DFT results

monoclinic CuInMgTe₃ [Cm, monoclinic]; HSE06; calculated band gap E_g 1.42 eV
NaSr2LaTe4 [P2/m]; RS-DDH+SOC; calculated band gap E_g 1.67 eV
gamma-In₂S₃; HSE06; calculated band gap E_g 1.42 eV [experiment: In2S3 (γ, P-3m1): optical gap = 1.44 eV (300 K, Sb-doped, absorption)]
monoclinic BrC₂N₂Rb [C2/m, monoclinic], -2.25% biaxial strain in the (001) plane; HSE06; calculated band gap E_g 6.66 eV
tetragonal CuGaSiTi [P4/nmm, tetragonal]; r2SCAN; calculated band gap E_g 0.00 eV
tetragonal Au₂BaTe₂ [I4₁/amd, tetragonal]; HSE06; calculated band gap E_g 1.77 eV
triclinic C₁₁H₁₇ClO₃Pd [P1̄, triclinic]; HSE06; calculated band gap E_g 3.61 eV
cubic CaO₄Pd₃ [Pm3̄n, cubic]; HSE06; calculated band gap E_g 0.34 eV [experiment: band gap = 0.25 eV (cubic NaPt3O4-type, ceramic, transport measurements)]
triclinic C₁₆H₁₅N₃O₆ [P1, triclinic]; HSE06; calculated band gap E_g 2.63 eV
monoclinic BaCaCuO₃ [C2/m, monoclinic]; r2SCAN; calculated band gap E_g 1.09 eV
triclinic C₁₈H₄I₄N₄S₄ [P1̄, triclinic], at 4 GPa; M06-HF; calculated band gap E_g 6.80 eV
cubic O₆PaSbTl₂ [Fm3̄m, cubic]; HSE06; calculated band gap E_g 3.07 eV
monoclinic B₁₀Dy₃Ni₁₉ [C2/m, monoclinic]; r2SCAN (remark: 4f levels left out); calculated band gap E_g 0.00 eV
orthorhombic BaLu₂O₄ [Cmcm, orthorhombic]; r2SCAN; calculated band gap E_g 3.22 eV
monoclinic C₄H₁₄F₄N₂Si [P2₁/c, monoclinic]; HSE06; calculated band gap E_g 8.96 eV
zinc blende Ge₀.₅Si₀.₅; r2SCANh; calculated band gap E_g 1.18 eV [experiment: Ge0.5Si0.5 (alloy, amorphous): optical gap = 1.45 eV (film, hydrogenated a-Si,Ge:H, about 50 at.% Ge, glow discharge, Tauc plot)]